Calculated properties

| formula | symmetry | theory | result | expt. |
|---|---|---|---|---|
| CdI2-type MnI2 | - | rev-vdW-DF2 | calculated least direct gap 1.43 eV | MnI2 (P-3m1): band gap = 4.4 eV (film, 1 layer, scanning tunnelling microscopy and spectroscopy) |
| rhombohedral NbSeCl | R3m | r2SCAN+rVV10 | calculated least direct gap 1.40 eV | - |
| monoclinic CsCrMoF6 | C2/c | r2SCAN+U | calculated least direct gap 2.27 eV | - |
| orthorhombic Tl2Cu2SnS4 | Ibam | r²SCAN | calculated least direct gap 0.82 eV; calculated band gap with spin-orbit coupling 0.32 eV | band gap = 1.4 eV (powder) |
| monoclinic Rb2K3NaCl6 | C2/m | HSE06 | calculated least direct gap 6.38 eV; calculated band gap with spin-orbit coupling 6.34 eV | - |
| trigonal Ba3ZnNb2O9 | P-3m1 | GW (G0W0 from r2SCAN) | calculated least direct gap 4.90 eV; quasiparticle weight at valence top 0.75; quasiparticle weight at conduction bottom 0.80; calculated band gap with spin-orbit coupling 4.64 eV; calculated least direct gap with spin-orbit coupling 4.89 eV | - |
| rhombohedral AcMo3(BO3)4 | R32 | HSE06 | calculated least direct gap 4.03 eV | - |
| monoclinic AgSeS2O8 | C2/m | HSE06 | calculated least direct gap 1.87 eV | - |
| Cs2MnTe2 | Ibam | r2SCAN+rVV10 | calculated least direct gap 2.67 eV; calculated band gap with spin-orbit coupling 2.35 eV | - |
| trigonal Ac4O2S3F2 | P-3m1 | HSE06 | calculated least direct gap 3.94 eV; calculated band gap with spin-orbit coupling 3.79 eV; calculated least direct gap with spin-orbit coupling 3.83 eV | - |
| cubic CdF2 | - | LAK | calculated least direct gap 4.27 eV | smallest direct gap = 8.7 eV |
| monoclinic Na2VOF4 | C2/c | HSE06 | calculated least direct gap 4.34 eV | - |
| monoclinic C19H11NO2 | Pc | HSE06 | calculated least direct gap 2.12 eV; calculated band gap with spin-orbit coupling 2.12 eV | - |
| monoclinic NaCu2(SO4)2(OH)·H2O | Cm | HSE06 | calculated least direct gap 4.27 eV | - |
| cubic V3O4 | Fd-3m | r²SCAN | calculated least direct gap 0.43 eV | - |
| orthorhombic Li4SrCaSi2O8 | Pbcm | HSE06 | calculated least direct gap 6.74 eV; calculated band gap with spin-orbit coupling 6.74 eV | - |